At the r²SCAN level, Ni3Co3Se8 in R-3m shows a plasma frequency of 2.87 eV, a rms Fermi velocity of 3.34 ×10⁵ m/s, a resistivity times mean free path of 21.7 ×10⁻¹⁶ Ω m², a lowest plasma frequency of 2.81 eV, a highest plasma frequency of 2.98 eV and a resistivity times mean free path along best axis of 21.6 ×10⁻¹⁶ Ω m². At the r²SCAN level, Rb3AuSi4 in Pmmn shows an electron density of states mass of 1.0 m_e, an effective density of conduction states at 300 K of 2.5e+19 per cm³, a distance to the next conduction band of 0.00 eV, a hole mass of 0.55 m_e, a hole density of states mass of 3.2 m_e and an effective density of valence states at 300 K of 1.5e+20 per cm³. According to r2SCAN+rVV10 with HSE06 band edges, LiCl (100) [Fm-3m] grown on Cs2Se3 (010) [Cmc21] has a valence offset (film less substrate) of -3.57 eV and a conduction offset (film less substrate) of 2.68 eV. According to LMBJ, RbAsTe2 in R3m has a theoretical band gap of 1.1 eV. At the r²SCAN level, lithium niobate-type zinc metagermanate shows a theoretical least direct gap of 2.37 eV. According to r2SCAN+rVV10, Cs4CaSn3Cl12 in Im-3m has a mean Bader basin volume (Cs) of 41.5 Å³, a mean Bader basin volume (Ca) of 12.8 Å³, a mean Bader basin volume (Sn) of 20.6 Å³ and a mean Bader basin volume (Cl) of 34.9 Å³. According to GGA-PBEsol, a substitutional vanadium impurity at the Zn site in zinc aluminate spinel (on 1 of 8 sublattice sites) has a net spin moment of the cell of 2.926 μB and a largest spin moment on one atom of 2.126 μB. At the r2SCAN+U level, EuCrAmZrO6 in F-43m (remark: One compound that might be among its lowest competing phases, EuCr4Am3O12 (structure by analogy, space group Pm, with 20 atoms in its primitive cell), went uncalculated, so the energy above the hull may be too low) shows an energy above hull of 93 meV/atom. At the r2SCAN with HSE06 band edges level, a vacant O site in strontium metagermanate in Pm-3m (in the growth regime where the defect forms most readily) (remark: further charges may be stable; The perfect crystal gains by a distortion that a defect or a carrier set off in another calculation, so it is probably unstable at 0 K, and these numbers are for the undistorted form) shows a formation energy with Fermi level in mid gap of -1.35 eV. According to HISS, a 2D slab of BiRhBr6 in C2 (1 ML) has a surface ionization energy of 7.7 eV. At the r2SCAN+rVV10 with HSE06 band edges level, MgF2 (100) [P42/mnm] grown on GaAs (100) [F-43m] shows a valence offset (film less substrate) of -7.11 eV and a conduction offset (film less substrate) of 1.21 eV. At the HSE06+SOC level, wurtz-kesterite Ag2CdSnS4 shows a undoped conductivity over relaxation time (best conducting, 900 K) of 0.00037 ×10¹⁸ per Ω m s, a undoped conductivity over relaxation time (second, 900 K) of 0.00033 ×10¹⁸ per Ω m s and a undoped conductivity over relaxation time (third, 900 K) of 0.00033 ×10¹⁸ per Ω m s. According to HSE, the iron diboride(100) surface in Pnma (terminated by 2 B, with Fe beneath, from the bulk band edges) has a surface electron affinity of 4.6 eV. At the r²SCAN level, beta-RbCuC2 shows an electron mass (in the ab plane) of 1.1 m_e and an electron mass (along c) of 0.27 m_e. According to HSE06+D3, C6H9BrN2Se2 in C2/c has a theoretical smallest direct gap of 3.369 eV. According to r²SCAN, BaUO2(PO4)F in P21/c has a mean on site force constant (Ba) of 80 N/m, a mean on site force constant (U) of 749 N/m, a mean on site force constant (P) of 988 N/m, a mean on site force constant (O) of 297 N/m and a mean on site force constant (F) of 81 N/m. According to r2SCAN+rVV10, K2Zn3Cl8 in C2/m has an energy above hull of 46 meV/atom, a cohesive energy of 3.01 eV/atom and a density of 2.65 g/cm³. At the r2SCAN+rVV10 level, RbCuTeBr6 in C2 shows an energy above hull of 78 meV/atom, a cohesive energy of 2.53 eV/atom, a density of 4.06 g/cm³ and a formation energy with spin-orbit coupling of -0.708 eV/atom. At the GGA-PBEsol level, Bi2Se3 in R-3c (remark: without LO-TO splitting) shows a highest zone-center phonon frequency of 171 cm⁻¹. In experiments on Bi2Se3 (R-3m), the highest zone-centre phonon is 173 cm⁻¹ (Raman). According to r²SCAN, Sr2Rh4AuSn3 in P-4m2 has a field gradient Vzz (Sr) of 1.34 ×10²¹ V/m², a field gradient's asymmetry (Sr) of 0.22, a quadrupole coupling size (Sr) of 9.88 MHz and a highest NQR line (Sr) of 1.64 MHz. At the r²SCAN level, the KNaGeO3(010) surface in Pna21 (K-terminated, with O beneath) shows a tensile surface stress averaged over directions of 0.2 N/m. According to r2SCAN+U+rVV10, KCuCrCl6 in C2 has a Neel temperature of 13 K, a mean field temperature of 53 K, a Curie Weiss temperature of -24 K, a magnon bandwidth of 27 meV and a fastest magnon speed of 3.3 km/s. At the r2SCAN+SOC level, holes in the valence band of Heusler YPd2Sb (remark: The undoped crystal's own electrons and holes change the coefficient by 10 μV/K or more up to 10²¹ per cm³ at 300 K, up to 10²¹ at 600 K and up to 10²¹ at 900 K, and the second set's often at heavier doping and lower temperature too. Those values, of which some even have their sign reversed, hang on the overlap, and on giving electrons and holes the same relaxation time. HSE06 gives these bands no gap) shows a Seebeck coefficient at 600 K (doping 1e+18 per cm³) of -12 μV/K, a Seebeck coefficient at 600 K (doping 1e+19 per cm³) of -12 μV/K, a Seebeck coefficient at 600 K (doping 1e+20 per cm³) of -12 μV/K and a Seebeck coefficient at 600 K (doping 1e+21 per cm³) of -14 μV/K. According to r²SCAN, LaCo2PN in Cmcm has an interband ε2 (3 eV) of 9.7 and an interband ε2 (5 eV) of 7.2. At the r²SCAN level, YCu2Si2 in I4/mmm shows a shear modulus of 80 GPa and a Young's modulus of 198 GPa. According to r2SCAN+U, CoP4O12 in P-1 has a magnetisation of 0.056 T. According to strained cells' stresses (r2SCAN), CuHgZnGaTe4 in I-4 (temperature: 600, bands: hse06, carriers: holes, doping: 19) has a longitudinal modulus, as AMSET was given it of 79 GPa. At the r²SCAN level, CaPd5Si2 in Immm shows a states at the Fermi level of 0.37 per eV per atom. At the r2SCAN+rVV10 level, CsH2ICl8 in P-1 shows an energy above hull of 8 meV/atom, a cohesive energy of 2.24 eV/atom, a density of 2.91 g/cm³ and a formation energy with spin-orbit coupling of -0.790 eV/atom. According to r²SCAN, V4ReRu in P4/mmm has a unscreened plasma energy of free electrons of 5.39 eV, a least unscreened plasma energy over polarisations of 4.81 eV, a lowest plasmon of 12.11 eV, a sunlight absorbed by an opaque piece of 38 %, a daylight through a 10 nm film of 12 % and a width of hyperbolic range of 0.00 eV. According to r²SCAN, NiGe(101)/Ge(111) interface with Ga substituted for Ge (1.79×10¹⁴ cm⁻²) (remark: the Fermi level reaches a band edge; an idealized interface; this method failed its lab check) has a shift of the electron barrier (doped less clean) of 0.10 eV. According to PET-OMAD-S+D3(BJ) (machine-learned potential), LiBeP in R-3m has a lowest optical phonon at the zone centre (negative if imaginary) of 129.3 cm⁻¹, a mean lattice thermal conductivity at 300 K of 21.04 W/(m K), a lattice thermal conductivity across the c axis at 300 K of 24.99 W/(m K), a lattice thermal conductivity along the c axis at 300 K of 13.15 W/(m K) and a mean lattice thermal conductivity at 300 K with a single isotope of each element of 21.35 W/(m K).